Calculations on monoclinic IrNi4Pd3Si8 (space group No. 8) with r²SCAN+rVV10 yield an electronic DOS in a window of about ±0.4 eV centered on the Fermi energy of 0.280 states/eV per atom.
With r²SCAN+D4, we obtain for coesite (SiO2) (space group C2/c) (-1% biaxial strain in the (010) plane) a mean high-frequency relative permittivity of 2.552 and a mean long-wavelength refractive index of 1.597. In the lab, unstrained SiO2 (amorphous) shows an electronic permittivity of 2.13. In the lab, unstrained SiO2 (moganite, C2/c) shows a refractive index of 1.52 (at 589 nm, mean index).
Calculations on cubic SiZn2 (space group No. 225) (under biaxial strain of -1% in the (001) plane) with r2SCAN yield a lowest zone-centre optic mode frequency (negative when imaginary) of 131.5 1/cm.
With r2SCAN, we obtain for rhombohedral Ag3NbSeTe3 (space group No. 160) a volume of 32.1 Å³ per atom.
Calculations on In2S3 (space group C2/m) with r2SCAN yield a bulk modulus B of 61 GPa. Measurements on In2S3 (I41/amd) find a bulk modulus of 63 GPa (powder, high-pressure X-ray diffraction).
Calculations on cubic CFe3Zn (space group No. 221) with r2SCAN yield an electronic DOS in a window of about ±0.4 eV centered on the Fermi energy of 0.786 states/eV per atom, a spin polarisation near the Fermi level of -59.18 % and a largest single-site spin moment (m_max) of 2.397 μB.
Calculations on rhombohedral As6In7P (space group No. 160) (pressurized to 6 GPa) with r2SCAN yield a lowest zone-centre optic mode frequency (negative when imaginary) of 24.62 1/cm.
Calculations on Sr2BiOsO6 (space group C2/m) with r2SCAN yield a nearest-neighbour bond length d(Os–O) of 1.97 Å, a nearest-neighbour bond length d(Bi–O) of 2.31 Å and a nearest-neighbour bond length d(Sr–O) of 2.51 Å.
Calculations on alpha-potassium alanate with r2SCAN yield a magnetization M of 0.00 μB/atom.
With r²SCAN0, we obtain for chalcopyrite As2BeSi a formation energy from the elements of -0.34 eV atom⁻¹.
With PBEsol, we obtain for tetragonal CuV3Zn (space group No. 107) a lowest zone-centre optic mode frequency (negative when imaginary) of 137.1 1/cm, an ab-plane electron-phonon resistivity at 300 K of 46.16 μΩ·cm, a c-axis resistivity due to electron-phonon scattering at 300 K of 50.11 μΩ·cm, a total EPC strength λ of 0.569 and an electronic mean free path ℓ at 300 K of 2.724 nm.
With LDA, we obtain for Bi3S3O2 (space group I4/mmm) (remark: doubtful: it includes the strain energy of another functional's geometry) a formation energy from the elements of -0.95 eV atom⁻¹.
Calculations on electrons in Ba2Sr(BO3)2 (space group C2/m) with HSE06 with spin–orbit coupling yield a maximum power factor per unit relaxation time (PF/τ) at 300 K of 3.5 ×10¹⁰ W/(m K² s), a maximum power factor per unit relaxation time (PF/τ) at 600 K of 9.5 ×10¹⁰ W/(m K² s) and a maximum power factor per unit relaxation time (PF/τ) at 900 K of 17 ×10¹⁰ W/(m K² s).
Calculations on orthorhombic Cs2NaSb2Sn (space group No. 72) with r²SCAN+rVV10 yield a centre of gravity of the occupied Sb 5s states with respect to the Fermi energy of -8.95 eV, an antimony 5p occupation number per atom of 4.1 and a centre of gravity of the occupied Sb 5p states with respect to the Fermi energy of -2.05 eV.
Calculations on tetragonal BaCuGa2Zn (space group No. 119) with r2SCAN yield a real part ε_1 of the complex permittivity for 633 nm light of -5.1 and an Im(ε) at 633 nm of 15.
With r2SCAN, we obtain for orthorhombic Au4Pd3Zr (space group No. 71) an interband contribution to ε_2 at 0.5 eV of 49, an interband contribution to ε_2 at 0.75 eV of 33, an interband contribution to ε_2 at 1 eV of 22, an interband contribution to ε_2 at 1.25 eV of 22, an interband contribution to ε_2 at 1.5 eV of 22 and an interband contribution to ε_2 at 2 eV of 33.
With r²SCAN+U, we obtain for monoclinic CoLi2O4Sn (space group No. 5) a density of states effective mass for electrons of 0.42 m0, an effective density of states at the conduction band edge at 300 K of 6.9e+18 per cm³, a spacing of the two lowest conduction bands in the spin channel of the CBM of 1.15 eV, an effective mass of holes of 3.6 m0, a hole DOS mass m_dh of 8.6 m0 and a N_v at 300 K of 6.3e+20 per cm³.
With rVV10, we obtain for trigonal Pt3SSe4Te (space group No. 156) (under biaxial strain of +2% in the (0001) plane) a lowest zone-centre optic mode frequency (negative when imaginary) of 30.42 1/cm.
Calculations on cubic Al4LaY (space group No. 216) with SevenNet-0 (machine-learned potential) yield a formation energy from the elements of -0.52 eV atom⁻¹.
With r2SCAN, we obtain for orthorhombic AlZn5Zr6 (space group No. 71) an unscreened intraband plasma energy of 2.88 eV, a smallest eigenvalue of the unscreened plasma frequency tensor of 2.81 eV, a lowest volume plasmon energy E_p of 15.29 eV, a solar absorptance of an opaque sample of 45 %, a luminous transmittance T_lum for a 10 nm thin film of 16 % and a hyperbolic spectral bandwidth Δ(ħω) of 0.00 eV.
Calculations on Y11Al23Ge2N36 (space group P1) with r²SCANh yield a volume of 12.3 Å³ per atom.
With PBEsol, we obtain for hexagonal NaPSr (space group No. 189) a volume of 24.8 Å³ per atom.
Calculations on orthorhombic Co2CrF8Na (space group No. 65) with HSE06 yield a calculated band gap of 4.12 eV.
Calculations on orthorhombic CaCu3Ga2 (space group No. 63) with r2SCAN yield a plasma frequency ω_p of 4.22 eV, an RMS Fermi velocity of 5.72 ×10⁵ m/s, a resistivity–mean free path product (ρλ) of 17.1 ×10⁻¹⁶ Ω m², an ω_p,min of 4.02 eV, a ħω_p (max) of 4.59 eV and a figure of merit ρλ along the optimal transport axis of 15.4 ×10⁻¹⁶ Ω m².